Calculated properties

r2SCAN meta-GGA gives ZnCo (P4/nmm, no. 129) a formation energy of 0.00 eV/atom.
r2SCAN meta-GGA gives TmB₂C (R3̄m, no. 166) a formation energy of -0.58 eV/atom.
DFT-LDA gives SnHf₂S₄Se₂ (Cm, no. 8) (remark: doubtful: it includes the strain energy of another functional's geometry) a formation energy of -1.16 eV/atom.
revPBE+D3 predicts that cubic double perovskite strontium aluminum niobate has a formation energy of -3.00 eV/atom.
DFT-LDA predicts that BiSbOS₂ (P4/nmm, no. 129) has a formation energy of -0.83 eV/atom.
r2SCAN+rVV10 predicts that Rb2Ge2SiO7 (P21) has a formation energy of -2.23 eV/atom.
r2SCAN+rVV10 predicts that Y₆Te₂Se (C2/m, no. 12) has a formation energy of -1.15 eV/atom.
rSCAN gives Sn₂Co₃Sb (P4/mmm, no. 123) (remark: doubtful: it includes the strain energy of another functional's geometry) a formation energy of 0.32 eV/atom.
r2SCAN meta-GGA gives Ba4Sb2O (I4mm) a formation energy of -1.79 eV/atom.
r2SCAN+U predicts that CrNi₁₆Si₇O₃₂ (Cm, no. 8) has a formation energy of -1.98 eV/atom.
r2SCAN+rVV10 gives Zn₂AgZr₃ (P4/mmm, no. 123) a formation energy of -0.21 eV/atom.
PET-MAD-S 1.6 (machine-learned potential) gives LaNaK₂F₆ (P4/mbm, no. 127) a formation energy of -3.49 eV/atom.
SCAN+rVV10 gives Cs3Ta2BiO9 (P-3m1) a formation energy of -2.17 eV/atom.
r2SCAN+U+rVV10 predicts that CuS2O6F2 (P-1) has a formation energy of -1.51 eV/atom.
r2SCAN meta-GGA predicts that Hf2NbCo2 (Immm) has a formation energy of -0.17 eV/atom.
r2SCAN meta-GGA gives TiHf₅ (Imm2, no. 44) a formation energy of 0.03 eV/atom.
SCAN gives CdAgF₃ (Pm3̄m, no. 221) a formation energy of -1.72 eV/atom.
vdW-DF-cx gives Si2ON2 (Cmc21) a formation energy of -1.71 eV/atom. When it is measured, the formation enthalpy is -887.5 kJ/mol, or -1.84 eV/atom (sinoite, 298.15 K).
r2SCAN+U+rVV10 predicts that Co₂K₃Br₈ (R3̄m, no. 166) has a formation energy of -1.16 eV/atom.
r2SCAN+D3 gives zircon dysprosium orthovanadate a formation energy of -3.32 eV/atom.
SevenNet-0 (machine-learned potential) predicts that oxygen difluoride (Fm3̄m, no. 225) (remark: doubtful: it includes the strain energy of another functional's geometry) has a formation energy of 1.10 eV/atom.
r2SCAN meta-GGA gives Mg6PdGa3 (P21/m) a formation energy of -0.24 eV/atom.
r2SCAN meta-GGA predicts that W2Re6B (P-3m1) has a formation energy of 0.09 eV/atom.
r2SCAN+U gives CuFeP₂O₈ (P2₁/m, no. 11) a formation energy of -1.89 eV/atom.
HSE06 hybrid DFT gives fischesserite AuAg₃Se₂ (remark: doubtful: it includes the strain energy of another functional's geometry) a formation energy of -0.18 eV/atom. Experimentally, it has a formation enthalpy of -77 kJ/mol (at 298 K, by galvanic cell measurements).
SevenNet-0 (machine-learned potential) gives Ca₂Sr₂Sb₂Se (I4/mmm, no. 139) a formation energy of -1.20 eV/atom.
r2SCAN meta-GGA gives MnCaN₃ (Cmcm, no. 63) a formation energy of -0.55 eV/atom.
r2SCAN meta-GGA predicts that Ga₄N₂PAs (I4̄2m, no. 121) has a formation energy of -0.27 eV/atom.
SevenNet-l3i5 (machine-learned potential) predicts that ZrHfGe₂ (P2₁/m, no. 11) (superlattice period 4 + 4) has a formation energy of -0.73 eV/atom.
r2SCAN+rVV10 gives SnTl₄Te₃ (I4/mcm, no. 140) a formation energy of -0.33 eV/atom.
DFT (PBEsol) gives Cu2Sc2SO3 (Cm) a formation energy of -2.07 eV/atom.
HSE06 hybrid DFT predicts that Nb₂Ta₂Ti (C2/m, no. 12) (remark: doubtful: it includes the strain energy of another functional's geometry) has a formation energy of 0.03 eV/atom.